{"formula": "Bi2 K1 La1 O6", "sg": "R3, no. 146", "xc": "HSE06", "theoretical direct band gap [eV]": 1.63}
{"formula": "PbMgGeO4", "sg": "Pnma", "xc": "r2SCAN+rVV10", "magnetization M [μ_B/atom]": 0.00}
{"formula": "Al1 As3 Ga1 In1", "sg": "Imm2, no. 44", "case": "neutral Ga antisite on the In site, 30-atom simulation cell", "xc": "HSE06", "theoretical maximum gap around the Fermi energy [eV]": 1.161, "theoretical highest occupied to lowest unoccupied eigenvalue gap [eV]": 1.161}
{"formula": "Al1 Nb1 Ru2", "sg": "Fm-3m, no. 225", "case": "under 9 GPa pressure", "xc": "PBEsol", "bulk modulus B0 [GPa]": 289}
{"formula": "Ta3Ni5", "sg": "P4/mmm", "xc": "r²SCAN", "ρ [g cm⁻³]": 13.08, "energy relative to the most stable decomposition products [meV atom⁻¹]": 71, "energy of cohesion [eV atom⁻¹]": 6.13, "DOS(EF) [per eV per atom]": 0.68}
{"formula": "Li8 O3 Te1", "sg": "Pm-3m, no. 221", "xc": "PBEsol", "ε∞ (isotropic average)": 3.862, "orientationally averaged refractive index in the long-wavelength limit": 1.965, "birefringence Δn (ne − no)": 0.000}
{"formula": "Ce1 Rh1 Zn1", "sg": "Pnma, no. 62", "xc": "r²SCAN", "formation energy [eV atom⁻¹]": -0.69}
{"formula": "Sr2AgAu", "sg": "Amm2", "xc": "r²SCAN", "cell volume per atom [A^3/atom]": 30.4}
{"formula": "Li2CGe", "sg": "P63/mmc", "xc": "PBEsol", "remark": "doubtful", "DOS within ~0.2 eV of EF [states/eV per atom]": 0.376}
{"formula": "Ag1 F4 Rh1", "sg": "P-421m, no. 113", "xc": "r2SCAN+rVV10", "ρ [g cm⁻³]": 5.57, "energy of cohesion [eV atom⁻¹]": 3.59}
{"formula": "Cs3 Ni1 O6", "sg": "P-1, no. 2", "xc": "r2SCAN+U", "ρ [g cm⁻³]": 4.06, "energy relative to the most stable decomposition products [meV atom⁻¹]": 23}
{"formula": "Bi1 Cu1 F6", "sg": "R-3, no. 148", "xc": "r²SCAN", "maximum atomic magnetic moment μ_max [μ_B]": 1.18, "magnetization [T]": 0.00, "energy change from FM to the most stable non-FM ordering [meV per magnetic atom]": -34}
{"formula": "C2 Ge1 Nb2 Zr1", "sg": "P63/mmc, no. 194", "xc": "PBEsol, at 300 K with vibrations", "PBEsol volume at 300 K including vibrational effects [A^3/atom]": 13.70}
{"formula": "Al1 F4 Rb1", "sg": "P4/mbm, no. 127", "xc": "r²SCAN", "theoretical derivative of the energy gap with respect to ln V [eV]": -5.91, "bandgap shift per unit pressure [meV per GPa]": 114.2, "theoretical volume deformation potential of the minimum direct band gap [eV]": -6.48}
{"formula": "N2 Si1 Zn1", "sg": "P3m1, no. 156", "xc": "PBE+D3(BJ)", "lowest optical phonon frequency at Γ (imaginary shown as negative) [1/cm]": 158.2}
{"formula": "As1 K1 O2", "sg": "Ama2, no. 40", "xc": "HSE06", "high-frequency dielectric constant": 2.86, "minimum optical phonon frequency at q = 0 [1/cm]": 28, "ω_max(Γ) with LO–TO splitting [1/cm]": 869}
{"formula": "Hf1 Se1 Te1", "case": "2D form, bilayer, parallel stacking, Te over Hf", "xc": "r²SCAN", "DOS within ~0.2 eV of EF [states/eV per atom]": 0.144}
{"formula": "Al3 Cl1 O12 Si3 Tl4", "sg": "P-43n, no. 218", "xc": "r²SCAN", "theoretical direct band gap [eV]": 4.21}
{"formula": "AlB2-type MoB2", "xc": "r²SCAN", "DOS within ~0.2 eV of EF [states/eV per atom]": 0.474, "average Fermi velocity [10⁵ m/s]": 6.719, "direction-averaged ωp [eV]": 8.371, "Drude plasma frequency for light polarized in the basal plane [eV]": 8.028, "intraband plasma frequency ωp (E ∥ c) [eV]": 9.019, "(ρλ)_avg over directions [10⁻¹⁶ Ω m²]": 5.201}
{"formula": "alpha-GeTe", "case": "under biaxial strain of -1% in the (0001) plane", "xc": "PET-OMAD-S (machine-learned potential)", "energy difference ΔE with respect to the unstrained lattice [meV atom⁻¹]": 1.165, "half-trace of the in-plane stress tensor (compression negative) [GPa]": -0.735}
{"formula": "Ba", "sg": "Im-3m, no. 229", "xc": "revTPSS", "cell volume per atom [A^3/atom]": 61.5, "observed": "volume 62.50 Å³/atom (5 K, diffraction)"}
{"formula": "Mn1 Sn1 Te4 Tl2", "sg": "I-42m, no. 121", "xc": "r²SCAN", "ρ [g cm⁻³]": 6.80, "energy relative to the most stable decomposition products [meV atom⁻¹]": -9, "energy of cohesion [eV atom⁻¹]": 2.87}
{"formula": "CsCl-type TiRu", "case": "under biaxial strain of +2% in the (110) plane", "xc": "PBEsol", "ρ [g cm⁻³]": 8.554, "mean NN distance [Å]": 2.626, "shortest Ru–neighbor distance in the first coordination shell [Å]": 2.626, "largest Ru–ligand distance in the first coordination shell [Å]": 2.691, "perpendicular strain ε⊥ along the (110) normal [%]": -1.686}
{"formula": "beta-ZrNI", "xc": "rev-vdW-DF2", "formation energy [eV atom⁻¹]": -1.51}